Ba2V5As5 (space group I4/m) was studied in r²SCAN, where its total magnetic moment per atom equals 0.00 μB/atom.
Within r²SCAN, Nb2AlC MAX phase is found to have a total magnetic moment per atom of 0.00 μB/atom.
TlCuUTe4 (space group P21/m) was studied in r²SCAN+rVV10, where its total magnetic moment per atom equals 0.00 μB/atom.
Cu3ZrSe3 (space group P-1) was studied in r²SCAN+rVV10, where its total magnetic moment per atom equals 0.00 μB/atom.
In the lab, Co2MnGa (Fm-3m) shows a saturation moment per atom of 1.012 μB (L21 full Heusler (Cu2MnAl type), magnetometry). Within GGA-PBEsol, full-Heusler Co2MnGa is found to have a total magnetic moment per atom of 1.02 μB/atom.
Within r²SCAN, Sc3HfH8 (space group Cmmm) is found to have a total magnetic moment per atom of 0.00 μB/atom.
Within r²SCAN, Mn22GeC6 (space group P-1) is found to have a total magnetic moment per atom of 0.00 μB/atom.
MnCo3Ir12 (space group P4/mmm) was studied in r²SCAN, where its total magnetic moment per atom equals 0.01 μB/atom.
Within r²SCAN, Zr4V3WFe4 (space group Amm2) is found to have a total magnetic moment per atom of 0.00 μB/atom.
Within r²SCAN, Mg2NiAg (space group P4/mmm) is found to have a total magnetic moment per atom of 0.06 μB/atom.
Within DFT-LDA, Co3Al2Si (space group P4/mmm) is found to have a total magnetic moment per atom of 0.14 μB/atom.
Within r²SCAN+rVV10, BaSiP2 (space group I4/mcm) is found to have a total magnetic moment per atom of 0.00 μB/atom.